Computed values

orthorhombic YbOCl in Pmmn, no. 59 by the Hubbard-I limit (on PBEsol, with multiplets scaled to measurement) -> Δ$_{CT}$ (occupied bands → 4f states) 3.9 eV, rare-earth valence (Hubbard-I) 3